{"formula": "PtAu2Zn6", "sg": "Fmmm, #69", "xc": "DFT (r2SCAN)", "DOS at the Fermi level (SOC included) [per eV per atom]": 0.24}
{"formula": "rock-salt HfN", "sg": "Fm-3m", "case": "dilute Sr solute on Hf's site", "xc": "DFT (r2SCAN)", "remark": "with a chemical potential of -1.16 eV for the replaced atom", "solution energy relative to the elemental solute [eV]": 1.14}
{"formula": "SrTiN2", "sg": "P4/nmm, #129", "case": "electrons as charge carriers", "xc": "r²SCAN + spin-orbit coupling", "remark": "The undoped crystal's own electrons and holes change the coefficient by 10 μV/K or more up to 10¹⁸ per cm³ at 900 K, and the second set's often at heavier doping and lower temperature too. Those values hang on the gap, and on giving electrons and holes the same relaxation time. r2SCAN usually makes a gap too narrow. HSE06 gives these bands a gap of 1.94 eV", "thermoelectric power (TEP) at 600 K with doping of 1e+18 per cubic centimetre [μV K⁻¹]": -524, "thermoelectric power (TEP) at 600 K with doping of 1e+19 per cubic centimetre [μV K⁻¹]": -326, "thermoelectric power (TEP) at 600 K with doping of 1e+20 per cubic centimetre [μV K⁻¹]": -132}
{"formula": "Ta2SnTe4", "sg": "Imm2", "xc": "PET-OMat-S (machine-learned potential)", "remark": "without LO-TO splitting", "ω_max(Γ) [1/cm]": 208}
{"formula": "Mg3MnTe4", "sg": "P-4m2", "case": "neutral Mg vacancy, site 2f at 0.5 0.5 0.25, Mg-rich", "xc": "r²SCAN+rVV10", "unrelaxed defect formation energy [eV]": 4.44, "variation of the total magnetic moment [μB]": 2}
{"formula": "Ba2MnPt4Ga3", "sg": "P-4m2, #115", "xc": "DFT (r2SCAN)", "DOS at the Fermi level (SOC included) [per eV per atom]": 0.48}
{"formula": "Mo4GaTe4Se4", "sg": "F-43m", "xc": "DFT-PBEsol", "density of states within about 0.4 eV of the Fermi energy [states/eV per atom]": 0.607}
{"formula": "Rb2LiYbF6", "sg": "Fm-3m", "xc": "DFT (r2SCAN)", "ΔE_hull [meV per atom]": 2, "cohesive energy per atom [eV/atom]": 4.52, "calculated density [g/cm3]": 5.07, "formation energy with SOC [eV/atom]": -3.496}
{"formula": "SrPdAuZn", "sg": "R3m, #160", "xc": "DFT (r2SCAN)", "ΔEf [eV/atom]": -0.63}
{"formula": "Al4N3Sb", "sg": "Cm, #8", "xc": "DFT (r2SCAN)", "⟨dNN⟩ (Sb site, 4-fold coordination) [Å]": 2.751}
{"formula": "Cs2LiAsO4", "sg": "Cmc21, #36", "xc": "DFT (r2SCAN)", "largest linear electro-optic coefficient [pm/V]": 2.47, "largest product of the cubed refractive index and the Pockels coefficient [pm/V]": 11.3, "maximum electro-optic figure of merit n³r/ε (ε along the field) [pm/V]": 1.48}
{"formula": "ottemannite Sn2S3", "sg": "Pnma", "case": "at 600 K", "xc": "r²SCAN+rVV10", "median mean free path of heat-carrying phonons [nm]": 6.3, "median group velocity of heat-carrying phonons [km/s]": 1.8, "median lifetime of heat-carrying phonons [ps]": 3.5}
{"formula": "lithium niobite", "sg": "R3m, #160", "case": "at 600 K", "xc": "DFT (r2SCAN)", "lattice thermal conductivity along the a axis within a single 100 nm grain [W/(m·K)]": 9.4, "intragranular κ_lat along the b axis (grain size 100 nm) [W/(m·K)]": 9.4, "grain-interior phonon thermal conductivity parallel to c at 100 nm grain size [W/(m·K)]": 2.5}
{"formula": "F-43m CuBr(110) on F-43m SiGe(110)", "xc": "r²SCAN+rVV10", "remark": "not checked against measurements", "valence-band edge of CuBr above that of SiGe [eV]": 0.01, "conduction-band edge of CuBr above that of SiGe [eV]": 0.19}
{"formula": "Ca5Cu6O12", "sg": "P2/c, #13", "xc": "r²SCAN+U", "maximum local moment m_max [μB]": 0.66, "saturation magnetic polarisation Js [T]": 0.00, "energy of the lowest non-ferromagnetic order relative to the ferromagnetic state [meV per magnetic atom]": -3}
{"formula": "LaAs2", "sg": "P21/c", "xc": "r²SCAN + spin-orbit coupling", "remark": "The undoped crystal's own electrons and holes change the coefficient by 10 μV/K or more up to 10¹⁸ per cm³ at 300 K, up to 10¹⁹ at 600 K and up to 10²⁰ at 900 K, and the second set's often at heavier doping and lower temperature too. Those values, of which some even have their sign reversed, hang on the gap, and on giving electrons and holes the same relaxation time. r2SCAN usually makes a gap too narrow. HSE06 gives these bands a gap of 0.37 eV", "undoped σ/τ along the least conducting axis at 300 K [×10¹⁸ per Ω m s]": 0.0027, "undoped σ/τ along the least conducting axis at 600 K [×10¹⁸ per Ω m s]": 0.15, "undoped σ/τ along the least conducting axis at 900 K [×10¹⁸ per Ω m s]": 0.82}
{"formula": "Mn2AlC", "sg": "R-3m", "case": "double counting: fixed, bands: r2scan, kelvin: 600", "xc": "r²SCAN+DMFT at 600 K with a fixed double counting, paramagnetic", "DMFT bandgap Eg in the PM phase [eV]": 0.0, "maximum single-axis long-lived local moment of the paramagnetic phase from DMFT [μB]": 0.50, "max. local √⟨m_z²⟩ (DMFT) [μB]": 1.99}
{"formula": "Gd2Nb3Ge4", "sg": "Pnma", "xc": "DFT (r2SCAN)", "Gd 5d contribution to N(EF) in states per eV per Gd atom": 0.24, "Gd 4f contribution to N(EF) in states per eV per Gd atom": 0.027, "Nb 4d contribution to N(EF) in states per eV per Nb atom": 0.66, "Ge 4s contribution to N(EF) in states per eV per Ge atom": 0.005, "Ge 4p contribution to N(EF) in states per eV per Ge atom": 0.098}
{"formula": "barium azide", "sg": "P21/m, #11", "case": "C(N), site 2e at 0.35 0.25 0.89, in equilibrium with the phases into which the crystal would decompose", "xc": "r²SCAN with HSE06 band edges", "formation energy (EF = Eg/2) [eV]": 1.38}
{"formula": "YAg2ScO4", "sg": "P-3m1, #164", "xc": "r²SCAN shifted to the HSE06 gap", "direct absorption edge (α = 1 μm⁻¹) [eV]": 4.44, "calculated E_onset − Eg [eV]": 0.75, "direct absorption edge (α = 10 μm⁻¹) [eV]": 4.50, "absorption coefficient at 589 nm from direct transitions [per μm]": 0.00, "ideal solar cell efficiency η (thickness L = 0.5 μm, direct absorption) [%]": 0.0}
{"formula": "CZTS", "sg": "P-42m, #111", "xc": "DFT (r2SCAN)", "ΔE_hull [meV per atom]": 6, "cohesive energy per atom [eV/atom]": 3.61, "calculated density [g/cm3]": 4.60, "formation energy with SOC [eV/atom]": -0.569, "experiment": "Cu2ZnSnS4 (I-4): formation enthalpy = -467.6 kJ/mol; Cu2ZnSnS4 (kesterite, I-4): density = 4.6 g/cm³ (X-ray density from cell and atomic weights, approximate)"}
{"formula": "wurtzite aluminum arsenide", "sg": "P63mc, #186", "xc": "RPA@r²SCAN", "ΔEf [eV/atom]": -0.66, "experiment": "AlAs (zincblende, F-43m): formation enthalpy = -116.3 kJ/mol (300 K)"}
{"formula": "C8H10F2N6O3", "sg": "P-1, #2", "xc": "r²SCAN+rVV10", "E(VB) − E(VB−1) [eV]": 0.04}
{"formula": "barium dimolybdate", "sg": "Pbcm, #57", "xc": "DFT (r2SCAN)", "calculated direct gap Eg^dir [eV]": 3.57}